Calculated properties

ThPaV2O8 [#82]
functional: r2SCAN+U
volume magnetization μ_0M: 0.23 T

Lu2In [#194]
functional: DFT-r2SCAN
volume magnetization μ_0M: 0.060 T
spin polarization P at the Fermi energy: 36 %

Li3CdF6 [#146]
functional: DFT-r2SCAN
volume magnetization μ_0M: 0.11 T
spin polarization P at the Fermi energy: -100 %

La3ScGe2 [#71]
functional: DFT-r2SCAN
volume magnetization μ_0M: 0.15 T
spin polarization P at the Fermi energy: 18 %

Sc4MgCo [#216]
functional: DFT-r2SCAN
volume magnetization μ_0M: 0.089 T
spin polarization P at the Fermi energy: 15 %

Cs2PuBr4F2 [C2/m]
functional: r2SCAN+rVV10
volume magnetization μ_0M: 0.16 T

La10Ge3Te3 [#189]
functional: DFT-r2SCAN
volume magnetization μ_0M: 0.073 T
spin polarization P at the Fermi energy: 6 %

CeScS3 [#63]
functional: DFT-r2SCAN
volume magnetization μ_0M: 0.11 T
spin polarization P at the Fermi energy: 81 %

TaWO6 [#225]
functional: DFT-r2SCAN
volume magnetization μ_0M: 0.10 T
spin polarization P at the Fermi energy: -99 %

SrLa3Zn4 [#123]
functional: DFT-r2SCAN
volume magnetization μ_0M: 0.015 T
spin polarization P at the Fermi energy: -3 %

GdRu2Ge2 [I4/mmm]
functional: DFT-r2SCAN
volume magnetization μ_0M: 0.94 T
spin polarization P at the Fermi energy: -9 %
measured: saturation moment per atom = 1.4 μB (in a saturating field, 2 K, vibrating-sample magnetometry)

V4Mn3Ni [#47]
functional: DFT-r2SCAN
volume magnetization μ_0M: 0.14 T
spin polarization P at the Fermi energy: -5 %

CoV3(PO4)4 [P1]
functional: r2SCAN+U
volume magnetization μ_0M: 0.085 T

ZrTi4S8 [R-3m]
functional: DFT-r2SCAN
volume magnetization μ_0M: 0.040 T
spin polarization P at the Fermi energy: 30 %

Na2CuP4O12 [C2/c]
functional: r2SCAN+U
volume magnetization μ_0M: 0.048 T

SrPuO4 [#12]
functional: r2SCAN+U
volume magnetization μ_0M: 0.28 T